{"formula": "tetragonal AgCuHgSiS4", "sg": "I-4", "case": "Eu_Hg, at the defect's most favorable μ limit", "xc": "r²SCAN with HSE06 band edges", "charge-state +1 formation energy (EF at the VB maximum) [eV]": -0.13, "charge-state 0 formation energy (EF at the VB maximum) [eV]": 0.58, "charge-state -1 formation energy (EF at the VB maximum) [eV]": 2.44}
{"formula": "monoclinic CuPd2O5", "sg": "C2/c", "xc": "r²SCAN + SOC", "total spin magnetisation (μ₀M_spin) [T]": 0.14}
{"formula": "tetragonal Y2SbO2", "sg": "I4/mmm", "xc": "r2SCAN", "formation energy per atom [eV atom⁻¹]": -2.99}
{"formula": "ZnGeP2(110)/CuAlS2(110) junction", "xc": "r²SCAN+rVV10", "work of separation W_sep [J m⁻²]": 1.71, "shortest cross-interface distance d_min [Å]": 2.22, "interface dipole [eV]": -0.02}
{"formula": "Pd(111)/VB(111) interface", "xc": "r²SCAN+rVV10", "ideal work of separation [J m⁻²]": 4.40, "work of adhesion (capped at twice the metal surface energy) [J m⁻²]": 3.78, "wetting angle [degrees]": 0, "vertical distance across the interface [Å]": 1.73}
{"formula": "Rb3Tl4Cl8", "sg": "C2/m", "xc": "r²SCAN+rVV10", "Rb 4p orbital occupancy per atom": 6.0, "occupied Rb 4p band center relative to the valence band maximum [eV]": -9.93, "Tl 6s orbital occupancy per atom": 1.8, "occupied Tl 6s band center relative to the valence band maximum [eV]": -4.01, "Tl 6p orbital occupancy per atom": 0.8, "Cl 3p orbital occupancy per atom": 5.6}
{"formula": "trigonal BeZnSeTe", "sg": "P3m1", "case": "at p = 0.5 GPa", "xc": "PBEsol", "average κL at 300 K [W/(m·K)]": 21.59, "phonon thermal conductivity perpendicular to the c-axis at 300 K [W/(m·K)]": 23.28, "c-axis lattice thermal conductivity at 300 K [W/(m·K)]": 18.19, "average lattice thermal conductivity of the isotopically pure crystal at 300 K [W/(m·K)]": 23.77}
{"formula": "wurtzite CdTe", "sg": "P63mc", "case": "+3% biaxial strain in the (11-20) plane", "xc": "PBEsol", "strain energy [meV atom⁻¹]": 12.08, "average in-plane stress (tensile positive) [GPa]": 1.891}
{"formula": "monoclinic ScHfPd3", "sg": "C2/m", "xc": "r2SCAN", "intensity reflection coefficient at 450 nm [%]": 39, "intensity reflection coefficient at 550 nm [%]": 40, "intensity reflection coefficient at 633 nm [%]": 45, "intensity reflection coefficient at 650 nm [%]": 47}
{"formula": "CaPb", "sg": "P4/mmm", "case": "(110) surface, 20.1 Å film", "xc": "r2SCAN", "average nearest-neighbor distance [Å]": 3.380, "film thickness t from the outermost nuclear positions [Å]": 17.91, "closest atom–atom distance [Å]": 3.354}
{"formula": "orthorhombic PF3 (trifluorophosphine)", "sg": "Ama2", "xc": "rev-vdW-DF2", "calculated energy gap [eV]": 5.67}
{"formula": "orthorhombic CaSn4Se5", "sg": "Immm", "case": "n-type carriers", "xc": "r²SCAN + SOC", "remark": "The undoped crystal's own electrons and holes change the coefficient by 10 μV/K or more up to 10¹⁸ per cm³ at 300 K, up to 10¹⁹ at 600 K and up to 10²⁰ at 900 K, and the second set's often at heavier doping and lower temperature too. Those values, of which some even have their sign reversed, hang on the gap, and on giving electrons and holes the same relaxation time. r2SCAN usually makes a gap too narrow. HSE06 gives these bands a gap of 0.23 eV", "peak thermoelectric power factor per relaxation time at 600 K for a thermopower magnitude of 100 μV/K or more [×10¹⁰ W/(m K² s)]": 21}
{"formula": "monoclinic BaAg(SeO3)2", "sg": "C2/c", "xc": "r²SCAN and HSE06", "high-frequency dielectric constant": 3.59, "ionic permittivity": 4.56, "refraction index": 1.89, "birefringence Δn": 0.462, "electronic zero-frequency reflectivity R(0)": 0.095, "electronic polarizability [Å³ per formula unit]": 19.6}
{"formula": "rhombohedral Zr2Cu5Zn12", "sg": "R-3m", "xc": "r2SCAN", "4d-projected local density of states at the Fermi level per eV per zirconium atom": 1.45, "3d-projected local density of states at the Fermi level per eV per copper atom": 0.092, "3d-projected local density of states at the Fermi level per eV per zinc atom": 0.010}
{"formula": "trigonal LaCdSi2", "sg": "P-3m1", "xc": "PBEsol", "compression modulus [GPa]": 74}
{"formula": "huntite-type lanthanum ferroborate", "xc": "HSE06", "volume [A^3/atom]": 10.3, "measured": "volume 10.09 Å³/atom (diffraction)"}
{"formula": "tetragonal Sc3Cu2Ag", "sg": "P4/mmm", "xc": "r2SCAN", "Vzz(Cu) [×10²¹ V/m²]": 0.35, "asymmetry parameter of the electric field gradient at Cu": 0.00, "magnitude of the Cu quadrupole coupling constant [MHz]": 1.85, "highest nuclear quadrupole resonance frequency of copper [MHz]": 0.923, "Vzz(Ag) [×10²¹ V/m²]": -2.04, "asymmetry parameter of the electric field gradient at Ag": 0.00}
{"formula": "tetragonal Na2ZnSiS4", "sg": "I-4", "xc": "r2SCAN", "energy separation between the two highest valence bands [eV]": 0.16}
{"formula": "paramelaconite (Cu4O3)", "case": "under biaxial strain of -2.4% in the (110) plane, other dimensions fixed", "xc": "r2SCAN", "magnetic moment per atom [μB/atom]": 0.28}
{"formula": "monoclinic AgHg(CO3)2", "sg": "C2/c", "xc": "r2SCAN", "mh at 9° to the (100) plane normal [m0]": 2.3, "valence-band hole effective mass at an angle of 9° to c [m0]": 3.6, "hole effective mass along b [m0]": 5.5}
{"formula": "W3S2Se4", "sg": "P3m1", "case": "+0.5% uniaxial strain along [11-20]", "xc": "rev-vdW-DF2", "conduction-band effective mass [m0]": 0.43}
{"formula": "In2TeSe", "sg": "P-6m2", "xc": "ensemble Monte Carlo (on r²SCAN's valleys corrected by HSE06)", "(v_peak − vd(2E_peak))/v_peak for electrons [%]": 17, "peak drift velocity vp of electrons [10⁷ cm/s]": 1.20, "field strength at which the electron drift velocity rises to 90% of its maximum [kV/cm]": 6.3, "electron mobility parallel to the electric field (Monte Carlo) [cm²/Vs]": 2600, "average electron energy at 20 kV/cm [eV]": 0.246, "average electron velocity over the first 50 nm at 20 kV/cm [10⁷ cm/s]": 1.81}
{"formula": "CaH2P2O7", "sg": "C2/c", "case": "F on O's site, site 8f at 0.09 0.24 0.6, in the growth that favours it most", "xc": "r²SCAN with HSE06 band edges", "charge-state +1 formation energy (EF at the VB maximum) [eV]": -2.52, "charge-state 0 formation energy (EF at the VB maximum) [eV]": 2.91, "charge-state -1 formation energy (EF at the VB maximum) [eV]": 7.06}
{"formula": "ZrPdAg", "sg": "I4mm", "xc": "PET-OMat-S (machine-learned potential)", "volume [A^3/atom]": 18.3}
{"formula": "orthorhombic MoNi2Rh", "sg": "Pmmn", "xc": "r2SCAN", "intensity reflection coefficient at 450 nm [%]": 68, "intensity reflection coefficient at 550 nm [%]": 67, "intensity reflection coefficient at 633 nm [%]": 67, "intensity reflection coefficient at 650 nm [%]": 67}
{"formula": "triclinic C7H9CoNO7", "sg": "P-1", "xc": "r²SCAN+U+rVV10", "Vzz(N) [×10²¹ V/m²]": -7.00, "asymmetry parameter of the electric field gradient at N": 0.16, "magnitude of the N quadrupole coupling constant [MHz]": 3.46, "highest nuclear quadrupole resonance frequency of nitrogen [MHz]": 2.73, "Vzz(Co) [×10²¹ V/m²]": -10.3, "asymmetry parameter of the electric field gradient at Co": 0.97}
{"formula": "zinc-blende InP", "sg": "F-43m", "xc": "r²SCAN+rVV10", "specific heat c at T = 300 K [J/(g K)]": 0.310}
{"formula": "Sr2ZnTe3", "sg": "Pnma", "xc": "r²SCAN+rVV10", "conduction-band effective mass [m0]": 0.37}
{"formula": "orthorhombic Li2AgCrF8", "sg": "Cmmm", "xc": "r²SCAN+U", "energy above the hull (EAH) [meV atom⁻¹]": 33, "ρ [g/cm³]": 3.93}
{"formula": "monoclinic Sr2CrPaS6", "sg": "P21/c", "xc": "r²SCAN shifted to the HSE06 gap", "principal refractive index at 589 nm (14° from a)": 2.92, "refractive index at 589 nm at 49° to the c axis": 2.96, "refractive index along the b axis at 589 nm": 2.97}
{"formula": "Fm-3m ZrO2(111) on P-3m1 MgI2(0001)", "xc": "r²SCAN+rVV10", "ideal work of separation [J m⁻²]": 0.247, "shortest film–substrate distance [Å]": 3.31, "interface dipole [eV]": 0.0832}
{"formula": "tetragonal La2Pd4PtSn3", "sg": "P-4m2", "xc": "r2SCAN", "imaginary part of the dielectric constant due to interband transitions at 3 eV": 7.9, "imaginary part of the dielectric constant due to interband transitions at 5 eV": 7.0}